Experimental results

formula & method & volume of the conventional unit cell \\
\hline
NbN (ε (NbN I), hexagonal, P63/mmc, Z = 4, X-ray powder diffraction) & experiment & 84.9 Å³, or 10.61 Å³ per atom \\
Co5PB2 (I4/mcm, Z = 4, powder) & experiment & 299.6 Å³, or 9.36 Å³ per atom \\
NaTaO3 (perovskite, Pm-3m, 5 atoms per cell) & experiment & 58.46 Å³, or 11.69 Å³ per atom \\
Al23V4 (P63/mmc, Z = 2) & experiment & 873.3 Å³, or 16.17 Å³ per atom \\
Ta (bcc, Im-3m, 2 atoms per cell) & experiment & 36.17 Å³, or 18.08 Å³ per atom \\
PW6O20 (P212121, 108 atoms per cell, diffraction) & experiment & 1469 Å³, or 13.61 Å³ per atom \\
Mg3La (BiF3 type, Fm-3m, 16 atoms per cell) & experiment & 420.9 Å³, or 26.30 Å³ per atom \\
TiSe2 (trigonal C6, P-3m1, 3 atoms per cell, 298 K) & experiment & 65.28 Å³, or 21.76 Å³ per atom \\
PrCrO3 (orthorhombic perovskite, Pnma, Z = 4, 300 K, Pbnm setting, neutron powder diffraction) & experiment & 230.6 Å³, or 11.53 Å³ per atom \\
Ba2Hg3Pd7O14 (C2/m, Z = 2, diffraction) & experiment & 717.2 Å³, or 13.79 Å³ per atom \\
CaPt2 (MgCu2 type, Fd-3m, Z = 8) & experiment & 443.3 Å³, or 18.47 Å³ per atom \\
CeSeF (PbFCl type, P4/nmm, Z = 2) & experiment & 119.6 Å³, or 19.93 Å³ per atom \\